Compound  Space group  Case  Method  Electronic heat capacity coefficient γ [mJ/(mol K²)]  experiment
LiRh2Ge  Fm-3m  on the lattice of LiCu2Ge  PBEsol+DMFT  2.656  -
TaVAsP  Imm2  -  PBEsol+DMFT  1.356  -
V2ZrS5Te  P3m1  on the lattice of V2MoS5Te  PBEsol+DMFT  35.136  -
Pt2Au  -  (0001) film, about 14 Å thick ({111} on the underlying cubic axes), with Ni for the outermost Pt  PBEsol+DMFT  81.21  -
Ta2MnIr2NiZn2  P-4m2  -  PBEsol+DMFT  9.384  -
Pt₃Ni (100) surface  I4/mmm, no. 139  film 5.7 angstroms in thickness  PBEsol+DMFT  40.36  -
RhCo₃Pt (112̄0) surface  R3m, no. 160  film 3.9 angstroms in thickness  PBEsol+DMFT  152.85  -
Co₂Pt  C2/m, no. 12  -  PBEsol+DMFT  47.97  -
AlB2-type CrB₂  -  +2.25% biaxial strain parallel to (112̄0)  PBEsol+DMFT  21.096  unstrained CrB2 (P6/mmm): Sommerfeld coefficient = 13.59 mJ/(mol K²)
Ta₃Mo₂  R3̄m, no. 166  -  PBEsol+DMFT  9.195  -
PdTe₂  P3̄m1, no. 164  +1.5% biaxial strain parallel to (101̄0)  PBEsol+DMFT  3.462  PdTe2 (P-3m1): Sommerfeld coefficient = 6 mJ/(mol K²) (from 0.4 to 3 K, from the normal state's heat capacity, on a single crystal)
CoPtCu₅  R3m, no. 160  -  PBEsol+DMFT  46.340  -
VNbMoP3  R3  -1.6% biaxial strain in the (0001) plane  PBEsol+DMFT  8.904  -
Ni2Pt2Al3Si5  Fmm2  -  PBEsol+DMFT  8.02  -
Hf₂FeCoAl₈  I4/mmm, no. 139  -  PBEsol+DMFT  33.10  -
Mn₂S₃  R3̄c, no. 167  under an applied pressure of 3 GPa  PBEsol+DMFT  64.70  -
VReSe3Te  Pm  -1% biaxial strain in the (001) plane  PBEsol+DMFT  4.476  -
MnFe  R3̄m, no. 166  -  PBEsol+DMFT  15.424  -
Mn₂P  P6₃/mmc, no. 194  -  PBEsol+DMFT  8.805  Mn2P (P-62m): Sommerfeld coefficient = 23.7 mJ/(mol K²) (by adiabatic calorimetry)
ScFe₄Au  F4̄3m, no. 216  -  PBEsol+DMFT  196.02  -
IrRhZnAl  F4̄3m, no. 216  -  PBEsol+DMFT  2.464  -
NiZn₂In  P6₃/mmc, no. 194  at the lattice parameters of NiZn₂Al  PBEsol+DMFT  2.308  -
Ca₂ReRh₃  R3̄m, no. 166  -  PBEsol+DMFT  8.208  -
CoAl₂  P4/mmm, no. 123  -  PBEsol+DMFT  4.362  -
LiAgRuH₆  P6̄m2, no. 187  -  PBEsol+DMFT  8.316  -
Ti3Au5  P4/mmm  -  PBEsol+DMFT  25.952  -
HfScTi2P2  P4mm  -  PBEsol+DMFT  8.274  -
Ta₃ZrVN₅  P3m1, no. 156  at the lattice parameters of Ta₃NbVN₅  PBEsol+DMFT  5.79  -
Ni₄Cu₃  R3, no. 146  -  PBEsol+DMFT  48.699  -
YMn2P2  I4/mmm  -  PBEsol+DMFT  23.365  -
Fe₃CoN₄  P4̄3m, no. 215  +0.5% biaxial strain parallel to (001)  PBEsol+DMFT  13.712  -
hexagonal Ni₃N  -  +3% biaxial strain parallel to (101̄0)  PBEsol+DMFT  9.264  -